DFT results

crystal & space group & case & theory & remark & ΔE_f [eV atom⁻¹] & expt. \\
\hline
Ca₃C₃Te & Cmcm, no. 63 & - & r2SCAN+rVV10 & - & -0.64 & - \\
CaIn2Po4 & I422 & - & r2SCAN & - & -0.62 & - \\
CoPdPt₂ & R3̄m, no. 166 & - & r2SCAN & - & -0.10 & - \\
CsCuZrS₃ & Cmcm, no. 63 & - & r2SCANh & - & -1.54 & - \\
K₂CrOF₅ & Cmcm, no. 63 & - & r2SCAN+U & - & -2.74 & - \\
Zr₅Si₁.₅Ir₁.₅ & P6₃/mcm, no. 193 & random substitutional alloy & r2SCAN & - & -0.78 & - \\
InSb₂S₄Cl & C2/m, no. 12 & - & HSE06 & - & -0.52 & - \\
GeAs₂Te₄ & Cm, no. 8 & - & r2SCAN+rVV10 & - & -0.01 & - \\
Zr₂Al₃ & P4/m, no. 83 & - & r2SCAN+D3(BJ) & doubtful: it includes the strain energy of another functional's geometry & -0.53 & Zr2Al3 (orthorhombic Zr2Al3 type (oF40), Fdd2): formation enthalpy = -298 kJ/mol (298 K, solution calorimetry in liquid Al) \\
CsAcS₂ & P6₃/mmc, no. 194 & - & r2SCAN & - & -2.18 & - \\
Rb₃Y(BO₃)₂ & P3̄m1, no. 164 & - & r2SCAN & - & -2.65 & - \\
Ca₂CoRhO₆ & P1̄, no. 2 & - & r2SCAN & - & -1.90 & - \\
ZrTiOSe & P6̄m2, no. 187 & - & r2SCAN & - & -1.81 & - \\
TlInP₂Se₆ & P1̄, no. 2 & - & SCAN & - & -0.34 & - \\
Li₂CdSnTe₂Se₂ & Fmm2, no. 42 & - & LDA & - & -0.61 & - \\
Tl₃Ce₃FeSe₈ & R3̄m, no. 166 & - & r2SCAN+rVV10 & - & -1.25 & - \\